Ag2NiO2 (C2/m): theory against experiment

### Volume
| source | value | notes |
|---|---|---|
| DFT-PBE | 12.47 Å³/atom | calculated |
| r²SCAN+rVV10 | 11.76 Å³/atom | calculated |
| DFT-r2SCAN | 11.94 Å³/atom | calculated |
| measured | 11.82 Å³/atom | diffraction |

### Band gap
| source | value | notes |
|---|---|---|
| r²SCAN+rVV10 | 0.00 eV | calculated |
| DFT-PBE | 0.00 eV | calculated |
| DFT-HSE06 | 0.00 eV | calculated |
| DFT-r2SCAN | 0.00 eV | calculated |
| measured | 0 eV | a metal, no gap |